First-principles data

crystal	symmetry	case	theory	remark	result	experiment
TiMo₂Ni₉	No. 69	-	DFT (r2SCAN)	-	lowest zone-centre optic mode frequency (negative when imaginary) 96.40 cm⁻¹	-
Ca5Si2N6	C2/c	electrons	HSE06 + spin-orbit coupling	-	absolute Seebeck coefficient S(T = 900 K) at doping level N = 1e+18 cm⁻³ -563 μV K⁻¹; absolute Seebeck coefficient S(T = 900 K) at doping level N = 1e+19 cm⁻³ -368 μV K⁻¹; absolute Seebeck coefficient S(T = 900 K) at doping level N = 1e+20 cm⁻³ -193 μV K⁻¹; absolute Seebeck coefficient S(T = 900 K) at doping level N = 1e+21 cm⁻³ -87 μV K⁻¹	-
Ta₄FeC₂	No. 63	-	DFT (r2SCAN)	-	absolute value of the spin moment μ_S at the Fe site (SOC included) 1.70 μB; total spin mag. moment incl. SO coupling 1.47 μB per formula unit	-
germanium monohydride	No. 166	on the lattice of SiH	rev-vdW-DF2	-	calculated electronic band gap 1.4 eV	-
NdNi2As2	P4/nmm	-	DFT (r2SCAN)	-	ħω_max 32 meV	-
Sc₂BeSi₃	No. 191	spin-orbit: if heavy	phonons alone in r2SCAN, at 300 K	-	resistivity due to electron-phonon scattering at room temperature 20.53 uOhm cm; electron MFP at room temperature (r²SCAN, incl. SOC correction if any) 16.8 nm	-
Y₂GeWO₈	No. 82	-	DFT (r2SCAN)	-	ion-clamped dielectric constant 4.19; ionic part of the relative permittivity 12.2; index of refraction 2.05; birefringence magnitude 0.065; sub-bandgap reflectance 0.118; electronic dipole polarizability 17.6 Å³ per formula unit	-
Ag₃NbTe₂S₂	No. 35	-	r2SCAN+rVV10	-	Pugh's ratio B/G 2.20; v_l 2.84 km/s; transverse elastic wave velocity v_t 1.51 km/s; average acoustic velocity 1.69 km/s; Θ_D 164 K; minimum lattice thermal conductivity κ_min 0.35 W/(m K)	-
In₂TeCl	No. 59	-	r2SCAN+rVV10	-	calculated E_g^SOC 0.00 eV	-
Ge₂Y₂S₅	No. 164	on the lattice of Ge2Bi2S5	rVV10	-	lowest zone-centre optic mode frequency (negative when imaginary) -85.88 cm⁻¹	-
Ta₅ReSi₂	No. 115	-	DFT (r2SCAN)	-	atomic volume 16 Å³/atom	-
Mg2FeH6	Fm-3m	+4.5% shear strain between [110] and [001]	DFT (r2SCAN)	-	mean nearest-neighbour distance 1.692 Å; smallest first-neighbour distance of magnesium 2.202 Å; maximum distance from Mg to its first-shell neighbors 2.290 Å	-
Ba₂MnTe₃	No. 62	-	r2SCAN+rVV10	-	calculated electronic band gap 1.5 eV	-
CaPd₃Si₂	No. 74	-	DFT (r2SCAN)	-	interband contribution to ε_2 at 0.5 eV 57; interband contribution to ε_2 at 0.75 eV 38; interband contribution to ε_2 at 1 eV 24; interband contribution to ε_2 at 1.25 eV 24; interband contribution to ε_2 at 1.5 eV 18; interband contribution to ε_2 at 2 eV 10	-
Ni2ZrSi	P63/mmc	-	DFT (r2SCAN)	-	Curie temperature T_C 20 K; T_MFA 25 K; Weiss temperature 25 K; total magnon bandwidth W_mag 145 meV	-
Ca2HfO4	Pbca	-	r2SCAN shifted to the HSE06 gap	-	photon energy hν at the 1 per micron onset of direct absorption 6.26 eV; calculated absorption edge offset above E_g 0.19 eV; photon energy hν at the 10 per micron onset of direct absorption 6.69 eV; direct absorption coefficient at 589 nm 0.00 per μm; ideal solar cell efficiency for a 0.5 μm thick absorber with direct absorption only 0.0 %	-
Cs₈KYZr₃Sb₄As₄	No. 5	-	hybrid DFT (HSE06)	-	calculated minimum direct energy gap 1.16 eV; calculated E_g^SOC 1.14 eV	-
La₃MnGaS₇	No. 173	at 300 K	DFT (r2SCAN)	-	a-axis phonon thermal conductivity κ_ph 1.6 W/(m K); κ_ph ∥ b 1.6 W/(m K); LTC along the c-axis 2.4 W/(m K)	-
SrGe₃S₄	No. 6	free holes	r2SCAN + spin-orbit coupling	The undoped crystal's own electrons and holes change the coefficient by 10 μV/K or more up to 10¹⁸ per cm³ at 900 K, and the second set's often at heavier doping and lower temperature too. Those values hang on the gap, and on giving electrons and holes the same relaxation time. r2SCAN usually makes a gap too narrow. HSE06 gives these bands a gap of 1.19 eV	absolute Seebeck coefficient S(T = 300 K) at doping level N = 1e+18 cm⁻³ 563 μV K⁻¹; absolute Seebeck coefficient S(T = 300 K) at doping level N = 1e+19 cm⁻³ 366 μV K⁻¹; absolute Seebeck coefficient S(T = 300 K) at doping level N = 1e+20 cm⁻³ 174 μV K⁻¹; absolute Seebeck coefficient S(T = 300 K) at doping level N = 1e+21 cm⁻³ 33 μV K⁻¹	-
Zr2Ru	I4/mmm	-	PET-OMAD-S (machine-learned potential)	-	atomic volume 18 Å³/atom	-
Mo₂AlGe₃	No. 1	-	DFT (r2SCAN)	-	electron occupation of the 4d subshell per molybdenum atom 5.6; mean energy of the filled molybdenum 4d states measured from the Fermi level -2.49 eV; electron occupation of the 3p subshell per aluminum atom 2.0; mean energy of the filled aluminum 3p states measured from the Fermi level -4.47 eV; electron occupation of the 4s subshell per germanium atom 1.3; mean energy of the filled germanium 4s states measured from the Fermi level -9.07 eV	-
KCrSeS	R3m	-	hybrid DFT (HSE06)	-	calculated minimum direct energy gap 2.50 eV	-
TiMoVO₆	No. 163	on the lattice of TiMoTaO6	hybrid DFT (HSE06)	-	calculated electronic band gap 0.0 eV	-
Mg₃Ag	No. 59	-	DFT (r2SCAN)	-	electron occupation of the 4d subshell per silver atom 9.9; mean energy of the filled silver 4d states measured from the Fermi level -5.29 eV	-
Sc2HfCu	P4/mmm	-	DFT (r2SCAN)	-	worst-axis resistivity scaling figure of merit ρ_0 × λ 18.8 ×10⁻¹⁶ Ω m²	-
La₂Cu₄AlSn₃	No. 21	Ga(Sn) defect (4-fold site), 1 in 9	hybrid DFT (HSE06)	-	substitutional energy 0.1 eV	-
Tl3PS4	Pnma	-	DFT (PBEsol)	-	enthalpy of formation -0.4 eV/atom	-
LiBeInBr4	P21/m	-	hybrid DFT (HSE06)	-	calculated electronic band gap 4.2 eV	-
AgScSnS₄	No. 74	-	DFT (r2SCAN)	-	density-of-states mass of conduction electrons 0.22 m0; effective density of states for electrons at room temperature 2.7e+18 cm^-3; spacing of the two lowest CBs 0.33 eV; effective mass of a hole (m*_h) 0.83 m0; hole density-of-states effective mass 1.7 m0; VB effective density of states at room temperature 5.3e+19 cm^-3	-
La₆ScAg₅	No. 65	-	DFT (r2SCAN)	-	CIE L* 79; redness (a*) -3; b* 8; CIELAB chroma C* 9	-
full-Heusler Co₂FeAl	-	-	DFT (PBEsol)	-	enthalpy of formation -0.3 eV/atom	Co2FeAl (alloy, Pm-3m): formation enthalpy -90 kJ/mol (298 K, high-temperature direct synthesis calorimetry)
CaY₂HfN₄	No. 10	-	DFT (r2SCAN)	-	density of states at the Fermi level 0.008 per eV per atom	-